DFT results

When the (110) surface of Pd5Au4Bi (space group P4/mmm) (9.5 Å film) is calculated with MS-B86bl, the N(E) within ~0.2 eV of EF is 0.651 states/eV per atom.

We ran AM05 on BaCdPt (space group P4/nmm, no. 129) and found that its N(E) within ~0.2 eV of EF is 0.319 states/eV per atom.

When AuCuIn (space group I4mm, no. 107) is calculated with r2SCAN, the N(E) within ~0.2 eV of EF is 0.273 states/eV per atom and the average electron speed at the Fermi level is 11.98 10⁵ m/s.

When Cu2MnSnS4 (space group I-4, no. 82) is calculated with optB86b-vdW (remark: not the ground state), the N(E) within ~0.2 eV of EF is 0.117 states/eV per atom, the spin polarization near the Fermi level is -7.38 % and the maximum local spin moment is 4.027 Bohr magnetons. Experimentally, Cu2MnSnS4 (I-42m) has an ordered moment of 4.28 μB (single crystal, for Mn, 2 K, single-crystal neutron diffraction).

We ran PBEsol+SOC on UPt2Sn (space group P63/mmc) (+1.6% biaxial strain in the (0001) plane) (remark: doubtful) and found that its N(E) within ~0.2 eV of EF is 1.756 states/eV per atom, its maximum local spin moment is 0.363 Bohr magnetons and its magnitude of the largest atomic orbital magnetic moment is 0.291 Bohr magnetons.

We ran MS-PBEl on V3In (space group Pm-3n, no. 223) (lattice parameters set to Ta3In values) and found that its N(E) within ~0.2 eV of EF is 1.220 states/eV per atom, its spin polarization near the Fermi level is -36.23 % and its maximum local spin moment is 0.618 Bohr magnetons.

We ran AM05 on CrPb4 (space group Im-3m, no. 229) (remark: not the ground state) and found that its N(E) within ~0.2 eV of EF is 0.631 states/eV per atom, its spin polarization near the Fermi level is 51.77 % and its maximum local spin moment is 3.180 Bohr magnetons.

When TiCu2Ni2 (space group I4/mmm, no. 139) (lattice parameters set to TiCu2Al2 values) is calculated with r2SCAN+rVV10, the N(E) within ~0.2 eV of EF is 0.835 states/eV per atom, the spin polarization near the Fermi level is -19.29 % and the maximum local spin moment is 0.801 Bohr magnetons.

We ran rVV10 on GeSc2STe3 (space group R3m) (-1% biaxial strain in the (0001) plane) and found that its N(E) within ~0.2 eV of EF is 0.270 states/eV per atom, its E_strained − E_unstrained is 1.655 meV per atom and its avg. in-plane stress (+ = tension) is -0.991 GPa.

We ran MS-PBEl on Co2AlSi2 (space group P-3m1, no. 164) and found that its N(E) within ~0.2 eV of EF is 0.293 states/eV per atom.

When YSi2 (space group P6/mmm) (+0.8% uniaxial strain along [0001]) is calculated with TPSS, the N(E) within ~0.2 eV of EF is 0.569 states/eV per atom and the average electron speed at the Fermi level is 7.167 10⁵ m/s.

When Ba2SrGa(110) (space group P4/mmm, no. 123) (11.6 Å slab) is calculated with HSE06, the N(E) within ~0.2 eV of EF is 0.799 states/eV per atom.

We ran HSE06 on SrNi2As2 (space group I4/mmm, no. 139) (remark: doubtful: it relaxed to a cell whose proportions differ from the given one's by over 8%) and found that its N(E) within ~0.2 eV of EF is 0.359 states/eV per atom.

When VZrS2Se2 (space group P-3m1, no. 164) (pressure: 3 GPa) is calculated with LDA (remark: doubtful: the average over energy may be far from the value at the Fermi level itself, and can even change the other way), the N(E) within ~0.2 eV of EF is 0.446 states/eV per atom and the spin polarization near the Fermi level is 8.15 %.

We ran r2SCAN on HfAuCuIn (space group F-43m, no. 216) and found that its N(E) within ~0.2 eV of EF is 0.321 states/eV per atom, its Hill-averaged shear modulus GH is 35.60 GPa, its aggregate Young's modulus Y (VRH) is 98.56 GPa, its single-crystal elastic constant C11 is 161.3 GPa, its single-crystal elastic constant C12 is 132.1 GPa and its single-crystal elastic constant C44 is 63.62 GPa.

We ran PBEsol on hcp Mg and found that its N(E) within ~0.2 eV of EF is 0.406 states/eV per atom, its average electron speed at the Fermi level is 9.208 10⁵ m/s, its intraband plasma frequency ωp (isotropic average) is 7.739 eV, its Drude plasma frequency for light polarized in the basal plane is 7.631 eV, its c-axis unscreened plasma energy is 7.951 eV and its mean ρ0 × λ over crystal directions is 9.436 10⁻¹⁶ Ω m².